Calculated properties

r2SCAN gives Ag$_3$Ca$_4$F$_{12}$ in No. 204 a 4d orbital population per Ag atom (occupied states) of 9.5, a silver 4d band centre (filled states only, Fermi level at zero) of -2.01 eV, a 2p orbital population per F atom (occupied states) of 5.7 and a fluorine 2p band centre (filled states only, Fermi level at zero) of -3.70 eV. r2SCAN predicts that K$_4$GeO$_4$ in No. 14 has a modulus of elasticity in shear of 10.1 GPa, a tensile modulus of 27.8 GPa, a negative ratio of transverse to axial strain of 0.37, a D$_{calc}$ of 2.93 g/cm³, a hydrostatic bulk modulus of 36.6 GPa and a universal anisotropic index of 5.7. r2SCAN gives Be$_{22}$Re in No. 227 an orbital-resolved DOS at E$_F$ for Re 5d (eV⁻¹ per Re atom) of 0.44. r²SCAN+rVV10 gives Ac$_2$CeK$_3$Se$_6$ in No. 12 an energy separation between the spin-up and spin-down valence band maxima of 1.52 eV and an opposite-spin conduction band edge above the CBM of 0.18 eV. r²SCAN+U predicts that UInHgBr$_6$ in No. 163 has an absolute value of the spin moment μ$_S$ at the U site (SOC included) of 1.22 Bohr magnetons. MS2 gives perovskite MgKF$_3$ in No. 221 a volume of 13 Å^3/atom. In the lab, it shows a volume of 12.67 Å³/atom (diffraction). r2SCAN predicts that PtRhSrGe$_2$ in No. 119 has a 4d orbital population per Rh atom (occupied states) of 8.5, a rhodium 4d band centre (filled states only, Fermi level at zero) of -2.95 eV, a 5d orbital population per Pt atom (occupied states) of 9.0, a platinum 5d band centre (filled states only, Fermi level at zero) of -4.23 eV, a 4s orbital population per Ge atom (occupied states) of 1.5 and a germanium 4s band centre (filled states only, Fermi level at zero) of -9.30 eV. r²SCAN+D3(BJ) predicts that Sr2TeCl2 in P-3m1 (on the lattice of Ca2TeCl2) has an elastic stiffness c33 of 83.37 GPa, an elastic stiffness c44 of 40.74 GPa and a Voigt-Reuss-Hill Poisson ratio ν$_{VRH}$ of 0.351. MACE-MPA-0 (machine-learned potential) gives GaRu$_5$Hf$_4$ in No. 123 a heat of formation of -0.7 eV/atom. r²SCAN+rVV10 gives Yb$_3$NdS$_6$ in No. 11 (T/K = 300) (remark: metallic, and in good metals electrons carry most of the heat; the lattice part leaves out scattering by electrons, so may be too high) a κ$_L$ ∥ a (within one 100 nm grain) of 2.0 W/mK, a phonon thermal conductivity in the b direction inside one 100 nm grain of 3.5 W/mK and a c-axis κ$_{ph}$ within one 100 nm crystallite of 1.4 W/mK. r2SCAN gives C on Si's site next to Mg on Si's site in α-quartz SiO2 in P3221 (remark: C_Si–Mg_Si(+2) can rearrange into a lower defect; the host may rearrange around C_Si–Mg_Si(+2); C_Si–Mg_Si can rearrange into a lower defect; the host may rearrange around Mg_Si(+1); a lower state of Mg_Si(+1) may be missing) a binding energy E$_b$ (C$_{Si}^{+}$ + Mg$_{Si}^{+}$ → (C$_{Si}$–Mg$_{Si}$)$^{2+}$, positive means attraction) of 1.35 eV. r2SCAN gives AlPd$_9$La$_2$ in No. 65 an average Bader volume of La of 20.9 Å³, an average Bader volume of Pd of 18.9 Å³ and an average Bader volume of Al of 8.4 Å³. r2SCAN gives Sc4Ta2In3C3 in C2/c a NN Ta–C separation of 2.13 Å, a NN Sc–C separation of 2.30 Å and a shortest In–In bond length of 3.05 Å. r2SCAN predicts that Ag4Au3In in Immm has a mean interband ε″ (800–2500 nm) of 39. r2SCAN gives Rh$_6$ScSb$_4$ in No. 187 a DOS at the Fermi level of 0.54 per eV per atom. r²SCAN+SOC gives the (010) surface of Ti3Pt2PdZn2Al in Amm2 (6.4 Å film) a work function of 4.4 eV. r2SCAN gives Zn$_2$Au$_4$ZrY in No. 123 a width of the hyperbolic region of 0.00 eV and a mean interband ε″ (800–2500 nm) of 34. r²SCAN shifted to the HSE06 gap gives Cu$_2$BaS$_2$ in No. 141 a calculated absorption edge offset above E$_g$ of 0.02 eV, a direct optical absorption onset E$_{onset}$ at 10 μm⁻¹ of 3.50 eV, a direct absorption coefficient at 589 nm of 0.00 per μm and a η$_{max}$ of an ideal 0.5 μm thick solar cell (direct transitions only) of 8.1 %. r2SCAN predicts that AuIrTa$_2$ in No. 123 has an average Bader charge of Ta of 1.15 e, an average Bader charge of Ir of -1.29 e and an average Bader charge of Au of -1.00 e. r²SCAN with spin–orbit coupling predicts that holes in WCaON$_2$ in No. 1 (remark: The undoped crystal's own electrons and holes change the coefficient by 10 μV/K or more up to 10¹⁸ per cm³ at 900 K, and the second set's often at heavier doping and lower temperature too. Those values hang on the gap, and on giving electrons and holes the same relaxation time. r2SCAN usually makes a gap too narrow. HSE06 gives these bands a gap of 1.62 eV) has a Seebeck coefficient at 300 K and a carrier concentration of 1e+18 cm⁻³ of 586 μV/K, a Seebeck coefficient at 300 K and a carrier concentration of 1e+19 cm⁻³ of 389 μV/K, a Seebeck coefficient at 300 K and a carrier concentration of 1e+20 cm⁻³ of 198 μV/K and a Seebeck coefficient at 300 K and a carrier concentration of 1e+21 cm⁻³ of 54 μV/K. r²SCAN+rVV10 predicts that La2ZnSnBi3 in P-4m2 has an orbital-resolved DOS at E$_F$ for Bi 6p (eV⁻¹ per Bi atom) of 0.40. r²SCAN with spin–orbit coupling predicts that holes in BiAgCa in No. 194 (remark: The undoped crystal's own electrons and holes change the coefficient by 10 μV/K or more up to 10²⁰ per cm³ at 300 K, up to 10²⁰ at 600 K and up to 10²⁰ at 900 K, and the second set's often at heavier doping and lower temperature too. Those values, of which some even have their sign reversed, hang on the overlap, and on giving electrons and holes the same relaxation time. r2SCAN can close a real gap. HSE06 gives these bands no gap) has a Seebeck coefficient at 300 K and a carrier concentration of 1e+18 cm⁻³ of -39 μV/K, a Seebeck coefficient at 300 K and a carrier concentration of 1e+19 cm⁻³ of -39 μV/K, a Seebeck coefficient at 300 K and a carrier concentration of 1e+20 cm⁻³ of -34 μV/K and a Seebeck coefficient at 300 K and a carrier concentration of 1e+21 cm⁻³ of 14 μV/K. r²SCAN+U predicts that MoCaF$_6$ in No. 148 has an average Bader volume of Ca of 12.0 Å³, an average Bader volume of Mo of 10.5 Å³ and an average Bader volume of F of 17.1 Å³. r2SCAN gives wolframite-type MoNiO$_4$ (at a pressure of 20 GPa) a volume of 10 Å^3/atom. r2SCAN predicts that villiaumite (NaF) has a volume of 12 Å^3/atom. When NaF (Fm-3m) is measured, the volume is 12.49 Å³/atom (341 K, diffraction). r2SCAN gives BaBPO$_5$ in No. 154 (T/K = 600) a cubic force at classical thermal amplitudes (% of harmonic) of 19, a four-phonon scattering as a percentage of all scattering of heat-carrying phonons of 23 and a Wigner coherence term as a percentage of total κ$_L$ of 34. r²SCAN+rVV10 predicts that NpIn$_2$CsI$_6$ in No. 146 has a cohesive energy per atom of 3.04 eV/atom, a D$_{calc}$ of 4.69 g/cm³ and a ΔH$_f$ (incl. SOC) of -1.035 eV/atom. HSE06 with spin–orbit coupling predicts that the interface of In$_{0.0625}$Ga$_{0.9375}$P$_{0.75}$Sb$_{0.25}$ with gallium arsenide on GaAs(001) has a band offset VBM(In$_{0.0625}$Ga$_{0.9375}$P$_{0.75}$Sb$_{0.25}$) − VBM(GaAs) of 0.068 eV, a calculated bandgap of In$_{0.0625}$Ga$_{0.9375}$P$_{0.75}$Sb$_{0.25}$ of 1.531 eV and a calculated bandgap of GaAs of 1.304 eV. r²SCAN shifted to the HSE06 gap with spin–orbit coupling gives GaPbF$_5$ in No. 87 a RI at 589 nm (polarization ⊥ c) of 1.67 and a refractive index n in the crystallographic c direction at λ = 589 nm of 1.69. r²SCAN+U gives MnZnGe$_2$O$_6$ in No. 15 a net magnetic moment μ of 0.0 Bohr magnetons per atom. HSE03 predicts that a (110) slab of ZnNbSc$_2$ in No. 123 (6.5 Å slab) has a density of states N(E) averaged over approximately E$_F$ ± 0.2 eV of 0.830 states/eV per atom. rMS-RPBEl predicts that CsZnTlF4 in I4mm has a volume of 21 Å^3/atom.